Calculated properties

Crystal; Space group; System; expt.; Theory; Remark; Result
Cu2GeO3; Cmc21; -; -; r2SCAN meta-GGA; -; net magnetic moment 0.00 μB/atom
Dy2Cu(SO4)2(TeO3)2; P-1; -; -; r2SCAN meta-GGA; -; "mean on site force constant (Dy) 209 N/m; mean on site force constant (Cu) 206 N/m; mean on site force constant (Te) 462 N/m; mean on site force constant (S) 1232 N/m; mean on site force constant (O) 302 N/m"
CaO; -; strained +5.4% in shear between [110] and [001]; -; r2SCAN meta-GGA; -; "mean distance to the nearest neighbour 2.398 Å; shortest distance from O to its first shell of neighbours 2.398 Å; longest distance from O to its first shell of neighbours 2.398 Å"
BaIrPtO6; P312; V_O⁰, supercell of 27 atoms; -; r2SCAN meta-GGA; -; "net spin moment of the cell 6.999 μB; largest spin moment on one atom 1.117 μB"
RbMgAsI6; P312; I_i; -; HSE06 hybrid DFT; further charges may be stable; "transition level above valence band (+1/-1) 1.69 eV; transition level below conduction band (+1/-1) 1.53 eV"
L10 MnPd; -; -; MnPd (CuAuI type, P4/mmm): ordered moment 4.4 μB (for Mn, 298 K, neutron diffraction); r2SCAN meta-GGA; -; "largest atomic moment 4.13 μB; magnetisation 0.00 T; size of the spin polarisation at Fermi level 0.00 %; lead of parallel spins over the best other order -160 meV per magnetic atom"
Nb2Ru6B; Fm-3m; -; -; r²SCAN with the coupling to phonons; -; Sommerfeld coefficient γ in r2SCAN, with any correction for spin-orbit coupling 19.46 mJ/(mol K²)
CoV2O6·2H2O; Pnma; -; -; r²SCAN+U; -; "mean field temperature 1.6 K; Curie Weiss temperature -1.0 K"
(101) AcCuSb2 surface; P4/nmm; -; -; r²SCAN+rVV10; -; surface energy 0.85 J/m2
CrH2P3O10; P21/c; -; -; r²SCAN+U; -; mean electron effective mass 36.00 m_e
PuB12; Fm-3m; -; -; HSE06 hybrid DFT; -; "density of states within about 0.4 eV of the Fermi level 0.103 states/eV per atom; spin polarisation near the Fermi level 15.33 %; largest spin moment on one atom 4.322 μB"
Cu6InGe; P-6m2; (0001) surface; -; r²SCAN+rVV10; -; surface energy 1.36 J/m2
orthorhombic YCuS2(100) on a SnSe(100) (Pnma) substrate, fit 2; -; -; -; r²SCAN+rVV10; -; "work of separation 0.369 J/m²; shortest distance across 2.69 Å; interface dipole 0.512 eV"
CuSc2(P2O7)2; P21/c; -; -; r2SCAN meta-GGA; -; "electron mass (along a) 15 m_e; electron mass (along b) 24 m_e"
Ag8Te3Se; P1; -; -; HSE06 + SOC; -; "undoped conductivity over relaxation time (300 K) 3.8e-05 ×10¹⁸ per Ω m s; undoped conductivity over relaxation time (600 K) 0.023 ×10¹⁸ per Ω m s; undoped conductivity over relaxation time (900 K) 0.24 ×10¹⁸ per Ω m s"
hexagonal Mo2GaC(0001) on a tetragonal Ta2Si(112) substrate; -; -; -; r²SCAN+rVV10; -; "work of separation 5.30 J/m²; shortest distance across 2.54 Å; contact potential 0.794 eV"
YbAg; Pnma; -; -; r2SCAN meta-GGA; -; "colour CIELAB (L*) 84; colour CIELAB (a*) 4; colour CIELAB (b*) 1; colour CIELAB (C*) 4"
CsKMg2P2; P4mm; -; -; r²SCAN+rVV10; -; "mean Bader charge (Cs) 0.67 e; mean Bader charge (K) 0.76 e; mean Bader charge (Mg) 1.60 e; mean Bader charge (P) -2.31 e"
Sb5O7F; C2/m; -; -; r²SCAN+rVV10; -; "field gradient Vzz (F) 9.02 ×10²¹ V/m²; field gradient's asymmetry (F) 0.07"
Pd8GeAs2; C2/m; -; -; r2SCAN meta-GGA; -; "mean Bader basin volume (Pd) 15.9 Å³; mean Bader basin volume (Ge) 12.9 Å³; mean Bader basin volume (As) 14.1 Å³"
LiMnH4P4O14; P-1; -; -; r²SCAN+U+rVV10; -; mean spins with what they induce (Mn) 4 μB
Hf3TiIn; Cmcm; -; -; r2SCAN meta-GGA; -; "width of hyperbolic range 0.00 eV; mean interband ε2 from 800 to 2500 nm 45"
amorphous Zn71In29 oxide; -; -; -; r²SCAN+rVV10; a learned potential made the glass; "density 6.103 g/cm³; Young's modulus 101.159 GPa; mean coordination of the cations 4.531; mean bond length 2.046 Å; formation energy -1.609 eV/atom"
CsRbNpO4; I4mm; -; -; r2SCAN meta-GGA; -; mean electron effective mass 2.30 m_e
Mn3Fe2Co6Ge; Imm2; -; -; PET-OMat-S (machine-learned potential); -; bulk modulus 169 GPa
Ca2Pt4CuSn3; P-4m2; -; -; r2SCAN meta-GGA; -; "width of hyperbolic range 0.00 eV; mean interband ε2 from 800 to 2500 nm 33"
Pnma TlAgTe(100) on Fd-3m MgSc2S4(100); -; -; -; r²SCAN+rVV10 with HSE06 band edges; -; "valence offset (film less substrate) 1.97 eV; conduction offset (film less substrate) 0.239 eV"
ThAs; Fm-3m; -; bulk modulus 118 GPa (high-pressure X-ray diffraction); r²SCAN+rVV10; -; bulk modulus 109 GPa
AgAu2Cu9; P-3m1; -; -; r2SCAN meta-GGA; without LO-TO splitting; highest zone-center phonon frequency 224 cm-1
Mg6AlBi; Amm2; -; -; r2SCAN meta-GGA; -; "plasma frequency 5.93 eV; rms Fermi velocity 9.52 ×10⁵ m/s; resistivity times mean free path 13.9 ×10⁻¹⁶ Ω m²; lowest plasma frequency 5.59 eV; highest plasma frequency 6.17 eV; resistivity times mean free path along best axis 12.8 ×10⁻¹⁶ Ω m²"
pre-perovskite PbTiO3; -; Ti_i; -; r²SCAN with HSE06 band edges; further charges may be stable; "unpaired electrons (charge +4) 0.00; unpaired electrons (charge +3) 1; unpaired electrons (charge +2) 0.00; unpaired electrons (charge +1) 1"
KLi3O2; P21/c; -; -; r²SCAN + SOC; -; "valence spin splitting 0.00 meV; valence spin splitting coefficient α 0.00 eV Å; conduction spin splitting 0.00 meV; conduction spin splitting coefficient α 0.00 eV Å"